Calculated properties

triclinic AgVP₂Se₆ (space group P1, no. 1) was studied in r²SCAN+rVV10, where its net moment equals 0.20 μB per atom. When AgVP2Se6 (C2) is measured, the saturation moment per atom is 0.15 μB (isothermal magnetization).
Within r²SCAN+U, monoclinic CaFeRuO₄ (space group P2₁/c, no. 14) is found to have a net moment of 0.00 μB per atom.
Within DFT (PBEsol), Co2NiAg3 (space group P3m1) is found to have a net moment of 0.68 μB per atom.
Within DFT (r2SCAN), rhombohedral Li₂CaSn₂Te₄ (space group R-3m, no. 166) is found to have a net moment of 0.00 μB per atom.
orthorhombic Ag₂ZnSiTe₄ (space group Pmn2₁, no. 31) was studied in DFT (r2SCAN), where its net moment equals 0.00 μB per atom.
CrPd3Au12 (space group P4/mmm) was studied in DFT (r2SCAN), where its net moment equals 0.00 μB per atom.
Within DFT (r2SCAN), Hf3MnB7 (space group Cmcm) is found to have a net moment of 0.15 μB per atom.
Within DFT (r2SCAN), tetragonal LaYSc₂Co (space group P4/mmm, no. 123) is found to have a net moment of 0.00 μB per atom.
Within r²SCAN+U, triclinic Mn₃O₄F₂ (space group P1, no. 1) is found to have a net moment of 0.78 μB per atom.
tetragonal Ti₄NbCo₅ (space group P4/mmm, no. 123) (under 3 GPa) was studied in DFT (r2SCAN), where its net moment equals 0.54 μB per atom.
BaFeSeO6 (space group C2) (spins up-down-up-down) was studied in DFT (PBEsol), where its net moment equals 0.00 μB per atom.
Within r²SCAN+rVV10, trigonal Ta₃Te₂S₄ (space group P3m1, no. 156) is found to have a net moment of 0.05 μB per atom.
Within SOGGA, PtCo3B2 (space group Fmm2) is found to have a net moment of 0.54 μB per atom.
Within DFT (r2SCAN), Co2Sn3 (space group C2/c) is found to have a net moment of 0.00 μB per atom.
Within DFT (r2SCAN), monoclinic Ta₂N₃F (space group P2₁, no. 4) is found to have a net moment of 0.00 μB per atom.
monoclinic Mo₄Rh₈Co₃Ni (space group Cm, no. 8) (under biaxial strain of +1% in the (010) plane) was studied in DFT (PBEsol), where its net moment equals 0.13 μB per atom.
D019 WCo₃ (space group P6₃/mmc, no. 194) (under biaxial strain of -1.5% in the (10-10) plane) was studied in DFT (r2SCAN), where its net moment equals 0.34 μB per atom.
rhombohedral CaMn₄O₈ (space group R-3m, no. 166) was studied in r²SCAN+U, where its net moment equals 0.31 μB per atom.
Within hybrid DFT (HSE06), rhombohedral CdAlSbS (space group R3m, no. 160) is found to have a net moment of 0.00 μB per atom.
V5Ga2C3 (space group R-3m) was studied in DFT (r2SCAN), where its net moment equals 0.00 μB per atom.
Mg3NiPd12 (space group P4/mmm) was studied in DFT (r2SCAN), where its net moment equals 0.14 μB per atom.
Within rev-vdW-DF2, monoclinic MoO2 (space group P21/c) is found to have a net moment of 0.00 μB per atom.
Within DFT (r2SCAN), Co2FeSi (space group P4/mmm) is found to have a net moment of 1.46 μB per atom. Experimentally, Co2FeSi (Fm-3m) has a saturation moment per atom of 1.48 μB (1.8 K, SQUID magnetometry).
Within r²SCAN+rVV10, VSb2I2 (space group P-3m1) is found to have a net moment of 0.00 μB per atom.
Within r²SCAN+U, triclinic K₂RhPu₃O₁₂ (space group P1, no. 1) is found to have a net moment of 0.28 μB per atom.
cubic Ba₂FeInO₆ (space group Fm-3m, no. 225) was studied in hybrid DFT (HSE06) (remark: not the ground state), where its net moment equals 0.30 μB per atom.
Within r²SCAN+rVV10, rhombohedral PaHSeI (space group R3m, no. 160) is found to have a net moment of 0.25 μB per atom.
Within r²SCAN+U+rVV10, SnMo2O6 (space group P42/mnm) is found to have a net moment of 0.44 μB per atom.
Within DFT (r2SCAN), cubic ScHfFeCo (space group F-43m, no. 216) is found to have a net moment of 0.00 μB per atom.
rhombohedral CoPt₄ (space group R-3m, no. 166) (all spins aligned parallel) was studied in SOGGA, where its net moment equals 0.53 μB per atom.
Within DFT (r2SCAN), rhombohedral Mg₃RuO₆ (space group R-3, no. 148) is found to have a net moment of 0.20 μB per atom.
orthorhombic MnSn₂SbTe₅ (space group Cmc2₁, no. 36) was studied in r²SCAN+rVV10, where its net moment equals 0.00 μB per atom.